Q: What does r²SCAN give for Sc2MgIn (Fm-3m)?
A: The bulk elastic modulus is 65 GPa.

Q: What does r²SCAN give for CaMg4Zn (Pmma)?
A: The bulk elastic modulus is 37 GPa.

Q: What does r²SCAN give for V11FeB8 (P2/m, #10)?
A: The bulk elastic modulus is 265 GPa.

Task: estimate the r²SCAN result for SrCu2GeS4 (P3_221, #154).
Answer: bulk elastic modulus 65 GPa

Task: estimate the r²SCAN result for Zr12ZnAl3 (P4/mmm, #123).
Answer: bulk elastic modulus 101 GPa

Q: What does PET-MAD-S 1.6 (machine-learned potential) give for LiAgBa2Te2F2 (P-4m2, #115) (cell parameters taken from LiAgPb2Te2F2)?
A: The bulk elastic modulus is 65 GPa.

Task: estimate the r²SCAN result for CsRbHfWO3(BO3)2 (Pna2_1, #33).
Answer: bulk elastic modulus 144 GPa

Task: estimate the SevenNet-l3i5 (machine-learned potential) result for BaFeCoP2 (C2).
Answer: bulk elastic modulus 87 GPa

Q: What does revPBE, Reuss's bound, as under hydrostatic pressure give for eitelite Na2Mg(CO3)2?
A: The bulk elastic modulus is 44 GPa.
Experimentally, Na2Mg(CO3)2 (R-3) has a bulk modulus of 68.6 GPa (single crystal, synchrotron single-crystal XRD in a diamond-anvil cell).

Task: estimate the r²SCAN result for SrAu6Sn2 (P4/mmm).
Answer: bulk elastic modulus 85 GPa

Q: What does r²SCAN give for aluminum monoxycarbide (Al2CO) (I-42d, #122)?
A: The bulk elastic modulus is 167 GPa.

Task: estimate the PET-MAD-S 1.6 (machine-learned potential) result for ordered Ag2ZnIn0.5Ga0.5 (Cmmm, #65).
Answer: bulk elastic modulus 73 GPa

Q: What does MACE-MPA-0 (machine-learned potential) give for Ti3Ru (Immm, #71)?
A: The bulk elastic modulus is 162 GPa.

Task: estimate the MACE-MPA-0 (machine-learned potential) result for ZnAsP (P3m1).
Answer: bulk elastic modulus 53 GPa

Q: What does r2SCAN+rVV10 give for AgCuSnTe3 (P21/m)?
A: The bulk elastic modulus is 42 GPa.

Q: What does r²SCAN give for TiV2Al4 (I4/mmm, #139)?
A: The bulk elastic modulus is 137 GPa.

Task: estimate the r²SCAN result for BaRh8Ga6Bi2 (P4/mmm, #123).
Answer: bulk elastic modulus 103 GPa

Q: What does r2SCAN+rVV10 give for In(SeO3)(OH) (P-1, #2)?
A: The bulk elastic modulus is 45 GPa.

Q: What does r²SCAN give for V4GaC2Sb (P-6m2, #187)?
A: The bulk elastic modulus is 161 GPa.

Q: What does r²SCAN give for HgZn3S4 (Pmn21)?
A: The bulk elastic modulus is 73 GPa.

Task: estimate the r2SCAN+rVV10 result for MgIn5Te8 (C2, #5).
Answer: bulk elastic modulus 20 GPa

Q: What does PBEsol give for Zr4NbC4 (I4/m, #87)?
A: The bulk elastic modulus is 204 GPa.

Task: estimate the r²SCAN result for Zr2Pd3Cu (P4mm, #99).
Answer: bulk elastic modulus 158 GPa

Q: What does r2SCAN+rVV10 give for CsUO3Br (P2_1/m, #11)?
A: The bulk elastic modulus is 29 GPa.